Computed values

GaBP$_{2}$ (space group P3m1) by PBEsol → enthalpy of formation -0.15 eV per atom
AuCu3-type LaPd$_{3}$ by PBEsol → lowest zone-center optical phonon frequency (negative if imaginary) 101.6 cm-1, EPC constant λ 0.114, 300 K electron mean free path 27.41 nm
RbHgGeF$_{6}$ (space group P-1) by the Bethe-Salpeter equation (on r2SCAN's bands) → E$_{b}$^BSE (lowest singlet exciton) 2.440 eV, splitting between the lowest singlet and the lowest bright exciton 30 meV, energy of the first non-dark singlet exciton relative to the lowest singlet 0.000 meV, total oscillator strength of the first bright excitonic transition 0.25 per nm³, lowest bright exciton oscillator strength for optimally polarised light 0.8 per nm³, exciton singlet–triplet splitting 1226.8 meV
rock-salt BaTe (space group Fm-3m) by PBE → calculated lowest direct bandgap 1.978 eV
Ba$_{2}$FeO$_{4}$ (space group I4/mmm), neutral $\mathrm{V_{O}}$ center by r2SCAN+U → vacancy-induced change in total magnetic moment 2 μ_B
Sc$_{3}$ReAu$_{2}$ (space group P-3m1) by r2SCAN → ρ$_{calc}$ 10.78 g/cm3, energy relative to competing phases 155 meV per atom, energy of cohesion 4.96 eV per atom, electronic density of states at the Fermi level N(E$_{F}$) 0.52 per eV per atom
Ta3V (space group Fm-3m) by WC (remark: doubtful: it includes the strain energy of another functional's geometry) → ΔH$_{mix}$ from the Im-3m end members V and Ta 48.46 meV per atom
AcPt$_{2}$Si (space group Cmcm) by r2SCAN → enthalpy of formation -1.20 eV per atom
BiI3-type FeCl$_{3}$, sheet, 2 layers by optB88-vdW (remark: not the ground state) → cleaving energy 0.31 J m-2
VO (space group P4$_{2}$/mmc) by r2SCAN+U → highest magnetic moment on any atom 1.80 μ_B, saturation magnetisation μ_0M_s 0.00 T, energy gain of the FM state over the most stable alternative spin configuration -124.1 meV per magnetic atom
ScLiS$_{2}$ (space group P3m1) by PBEsol → enthalpy of formation -1.80 eV per atom
Ruddlesden-Popper Ba2SnO4 (space group I4/mmm), +1.6% uniaxial strain along [001] by PBEsol → mean ε$_{trans}$ -0.445 %
Cu$_{9}$Ga$_{13}$S$_{24}$ (space group P-4) by r2SCAN → electron band mass 0.47 m_0
Cs2CuHgO3 (space group Imma) by r2SCAN → enthalpy of formation -0.95 eV per atom
Ti$_{2}$NbHgC (space group P4/mmm) by PBE → ρ$_{calc}$ 8.58 g/cm3, energy relative to competing phases 90 meV per atom, energy of cohesion 5.50 eV per atom, electronic density of states at the Fermi level N(E$_{F}$) 1.09 per eV per atom
Ca$_{2}$CdUO$_{6}$ (space group P2$_{1}$/c) by r2SCAN → atomic volume 13.9 Å^3/atom
AgBiP$_{2}$Se$_{6}$ (space group P312) by HSE06 → atomic volume 30.2 Å^3/atom; vs lab value: AgBiP2Se6 (R-3): volume = 25.30 Å³/atom (293 K, diffraction)
AgCuZnCl4 (space group I-4) by r2SCAN → magnetic moment per atom 0.00 μB/atom
Y$_{2}$Co$_{2}$GeC (space group Immm) by r2SCAN → ρ$_{calc}$ 6.26 g/cm3, energy relative to competing phases 62 meV per atom, energy of cohesion 5.34 eV per atom, electronic density of states at the Fermi level N(E$_{F}$) 0.51 per eV per atom
sphalerite ZnSe, -1% biaxial strain in the (111) plane by AM05 → elastic strain energy 2.056 meV per atom, average in-plane stress (tensile positive) -1.334 GPa
RbFeZnAs2 (space group I-4m2) by r2SCAN → largest principal effective mass of holes 0.62 m_0, vertical energy spacing from the valence band edge to the next band below 0.95 eV, minimum energy separation to the next conduction band for states near the CBM 0.17 eV, smallest energy separation to the next band among states near the valence band maximum 0.84 eV
Cs$_{2}$RuO$_{3}$ (space group P-62c) by r2SCAN → magnetic moment per atom 0.00 μB/atom
NaZnP (space group Pnma) by r2SCAN → largest principal effective mass of holes 1.00 m_0, vertical energy spacing from the valence band edge to the next band below 0.05 eV, minimum energy separation to the next conduction band for states near the CBM 0.00 eV, smallest energy separation to the next band among states near the valence band maximum 0.00 eV, absolute CBM offset between spin channels 0.00 eV, magnitude of the exchange splitting of the valence band edge 0.00 eV
AgYMgTe$_{3}$ (space group R3m) by HSE06 → calculated lowest direct bandgap 2.50 eV